Calculated properties

Formula  Space group  Case  Functional  Remark  Result  expt.
trigonal NaSrTbCl₆  P3̄1c  -  r2SCAN+rVV10 shifted to the HSE06 gap  -  long-wavelength index of refraction 1.67; electronic dielectric constant 2.80; RI at 589 nm 1.70; long-wavelength birefringence 0.010; birefringence (λ = 589 nm) 0.011; Abbe number 43  -
TaNbIn  I4mm  (100) surface, 5.2 Å film  DFT-PBEsol  -  workfunction 3.57 eV  -
Sc2AsSe  R-3m  -  DFT-r2SCAN  -  unscreened Drude plasma frequency ħω_p 4.55 eV; lowest unscreened intraband plasma energy over electric-field directions 4.11 eV; ħω of the lowest plasmon 1.41 eV; energy width of the transparent range above the plasmon 0.00 eV; solar absorptance αs (opaque) 59 %; light transmittance τv of a 10 nm layer 53 %  -
tetragonal Bi₂O₂Te  I4/mmm  ε_[110] = -0.5%, uniaxial  DFT-PBEsol  -  mean atomic volume 19.8 Å^3/atom  -
Mg₀.₇₅Ni₀.₂₅TiO₃  R3̄  substitutionally disordered alloy  r2SCAN+U  -  calculated density 4.18 g/cm^3; deviation from Vegard's law, (V − V_Vegard)/V_Vegard 0.0 %  -
orthorhombic Nb₁₄IrPt  Cmmm  -  DFT-r2SCAN  -  density of states at the Fermi level with spin-orbit coupling 0.82 per eV per atom; E_coh with spin-orbit coupling 6.49 eV/atom  -
sodalite-type Li₄Al₃Si₃O₁₂Cl  -  temp. 300 K  DFT-r2SCAN  -  Λ_median of heat-carrying phonons 75 nm; median group velocity of heat-carrying phonons 3.7 km s⁻¹; median τ of heat-carrying phonons 20 ps  -
tetragonal PaCl₄  I4₁/amd  -  r2SCAN+rVV10 and HSE06  -  highest polar LO phonon frequency 308 cm⁻¹  -
monoclinic Zn₃TeSe₂  Cc  Fe atom occupying a Zn lattice site (Fe_Zn), site at 0.03 0.41 0.02, multiplicity 4, Wyckoff letter a  DFT-HSE06  -  (+1/0) thermodynamic transition level above the valence band edge 0.11 eV; (+1/0) thermodynamic transition level below the conduction band edge 2.16 eV  -
tetragonal AgIn₂AsTe₂  I4̄m2  -  Boltzmann equation in r2SCAN+rVV10  -  off-diagonal share of the lattice thermal conductivity at 300 K from r2SCAN Boltzmann transport 4.21 %; κL anisotropy (max/min) at 300 K from the r²SCAN phonon BTE 1.80; smallest principal value of the lattice thermal conductivity tensor at 300 K from the Boltzmann transport equation with r²SCAN 1.28 W/mK; mean relative phonon linewidth at 300 K (BTE, r2SCAN) 4.75 %; r²SCAN+rVV10 κl,avg at T = 300 K 2 W/mK  -
orthorhombic Ca₂CuAl  Amm2  -  DFT-r2SCAN  -  imaginary part of the interband dielectric function at 3 eV 4.2; imaginary part of the interband dielectric function at 5 eV 3.3  -
Ni2Pd3  I4/mmm  -  r2SCAN+DMFT at 600 K with a fixed double counting, paramagnetic  -  gap in the paramagnetic DMFT spectral function 0.0 eV; maximum instantaneous local moment along a single axis (DMFT) 1.05 μ_B; max. long-lived local moment mz (DMFT, PM phase) 0.59 μ_B  -
hexagonal IrCu₂Ag  P6̄m2  -  DFT-r2SCAN  the magnetic order is undecided  magnetic moment 0.12 μB per atom  -
hexagonal Sc₂TiO  P6₃/mmc  biaxial ε∥ = +1%, (0001) plane  PBEsol+DMFT  -  maximum dynamically screened moment of a d shell in the paramagnetic state 0.210 μ_B; highest instantaneous on-site magnetic moment of the d electrons 1.684 μ_B; ratio of the quasiparticle effective mass to the band mass 1.116  -
rhombohedral YSiTe₃  R3̄  -  DFT-r2SCAN  -  calculated density 4.76 g/cm^3; ΔE vs. competing phases 9 meV per atom; crystal binding energy relative to isolated atoms 4.04 eV/atom  -
orthorhombic La₃Y₃Zn₃AlGa₂  Imm2  -  DFT-PBEsol  -  compression modulus 61 GPa  -
Mg(0001) coating on baddeleyite-structured ZrO₂(1̄11)  -  -  r2SCAN+rVV10 with HSE06 band edges  -  n-SBH 0.95 eV  Mg on ZrO2: Schottky barrier for electrons = 2.6 eV (ALD film on (100) Si, internal photoemission)
RbICl2  P63/mmc  -  HSE06+BSE  -  Eb^exc of the direct-exciton ground state 2.796 eV  -
orthorhombic Zr₂Ni₂Zn  Immm  -  DFT-r2SCAN  -  reflectance (λ = 450 nm) 51 %; reflectance (λ = 550 nm) 52 %; reflectance (λ = 633 nm) 56 %; reflectance (λ = 650 nm) 58 %  -
Mg5Au4Zn4  I4/m  -  DFT-r2SCAN  -  average volume of magnesium atoms by Bader partitioning 6.8 Å3; average volume of gold atoms by Bader partitioning 34.6 Å3; average volume of zinc atoms by Bader partitioning 14.9 Å3  -
monoclinic CuBr₂  C2/m  -  r2SCAN+U+rVV10  -  mean atomic volume 25.0 Å^3/atom  volume = 25.58 Å³/atom (293 K, diffraction)
tetragonal Cs₄Pa₃O₁₀  I4/mmm  temp. 600 K  DFT-r2SCAN  -  ω at 50% κph accumulation (100 nm grains) 81 cm⁻¹; ω at 90% κph accumulation (100 nm grains) 319 cm⁻¹  -
triclinic CrTi(PO₄)₂  P1  -  r2SCAN+U  -  largest local spin moment inside an integration sphere 3.25 μ_B  -
rhombohedral Pd₄Zn₃  R3̄  -  DFT-r2SCAN  -  average volume of palladium atoms by Bader partitioning 16.3 Å3; average volume of zinc atoms by Bader partitioning 11.1 Å3  -